Calculated properties

r²SCAN run on tetragonal SrNbNO₂ in P4mm finished: calculated minimum direct band gap = 2.208 eV; vs measured: SrNbNO2 (alloy, I4/mcm): band gap 1.9 eV (optical absorption edge)
r²SCAN run on cubic TaCoRuIn in F4̄3m finished: cell volume per atom = 15.3 Å3/atom
r2SCAN shifted to the HSE06 gap run on monoclinic Fr₃ThF₇ in Cm finished: static refractive index n(0) = 1.50, high-frequency dielectric constant ε∞ = 2.25, refractive index at a wavelength of 589 nm = 1.51, zero-frequency electronic birefringence Δn(0) = 0.008, Δn(589 nm) = 0.008, Abbe's number = 78
r²SCAN run on monoclinic AuSb₂P in Cm finished: reflectance at a wavelength of 450 nm = 68 %, reflectance at a wavelength of 550 nm = 65 %, reflectance at a wavelength of 633 nm = 67 %, reflectance at a wavelength of 650 nm = 67 %
r2SCAN+rVV10 run on triclinic K₂CuSbCl₆ in P1 finished: EFG tensor eigenvalue Vzz for Cu = 2.17 ×10²¹ V/m², EFG asymmetry parameter η at the Cu site = 0.81, magnitude of CQ(Cu) = 11.5 MHz, highest nuclear quadrupole resonance frequency of copper = 6.37 MHz, EFG tensor eigenvalue Vzz for Sb = -5.95 ×10²¹ V/m², EFG asymmetry parameter η at the Sb site = 0.48
r2SCAN+rVV10 run on γ-SeO2 in Pmc21 finished: bulk elastic modulus = 31 GPa
r2SCAN+rVV10 run on monoclinic Cs₂Pd₂USe₄ in C2/m finished: occupied U 5f band center relative to the Fermi level = -0.82 eV, n(Se 4p) per atom summed over filled states = 4.6, occupied Se 4p band center relative to the Fermi level = -3.14 eV
r²SCAN run on tetragonal ScTi₂Co₂ in I4/mmm finished: Drude plasma frequency = 3.48 eV, root-mean-square Fermi velocity = 3.60 ×10⁵ m/s, product of resistivity and mean free path = 15.2 ×10⁻¹⁶ Ω m², smallest principal plasma frequency = 3.35 eV, largest principal value of ωp = 3.72 eV, resistivity–mean free path product along the best axis = 12.6 ×10⁻¹⁶ Ω m²
PBE0 run on CaC2-type LuC₂ finished: formation energy per atom = -0.16 eV atom⁻¹; vs measured: formation enthalpy -117 kJ/mol (298 K)
HSE run on GaAs, B_{Ga}-S_{As} finished: association energy for B_{Ga}[0] + S_{As}[+] → (B_{Ga}–S_{As})[+] (positive means attraction) = -0.38 eV, association energy for B_{Ga}[0] + S_{As}[+] + e⁻ → (B_{Ga}–S_{As})[0] (positive means attraction) = -0.22 eV
r2SCAN+rVV10 with HSE06 band edges run on monoclinic BiInS₃ in P2₁/m, point defect S_{In} finished: PL FWHM (300 K, hole capture, initial charge -1) = 0.39 eV
r²SCAN run on orthorhombic HfTiP in Pnma (remark: the magnetic order is undecided) finished: magnetic moment = 0.07 μ_B/atom
r2SCAN with the coupling to phonons run on rhombohedral Na₂Ta₃S₆ in R32 finished: electronic specific heat coefficient γ calculated with r2SCAN = 12.19 mJ/(mol K²)
r²SCAN run on baddeleyite-type HfO₂ finished: crystallographic density Dx = 10.10 g/cm3, avg. NN distance rNN = 2.074 angstrom, length of lattice vector a = 5.114 angstrom, cell parameter along the b axis = 5.181 angstrom, unit-cell parameter c = 5.295 angstrom, β (conventional cell) = 99.47 deg; vs measured: density 10.108 g/cm³ (monoclinic, baddeleyite type, 298 K, X-ray density), a = 5.117, b = 5.175, c = 5.291 Å (on the paper's own axes)
r2SCAN+rVV10 run on triclinic AgGaSnO₂ in P1 finished: crystallographic density Dx = 7.61 g/cm3, energy relative to the most stable decomposition products = 100 meV atom⁻¹, energy of cohesion = 4.34 eV atom⁻¹, Fermi-level density of states = 0.10 per eV per atom
r2SCANh run on cubic Ge₃P₄ in P4̄3m finished: low-frequency dielectric constant = 14.0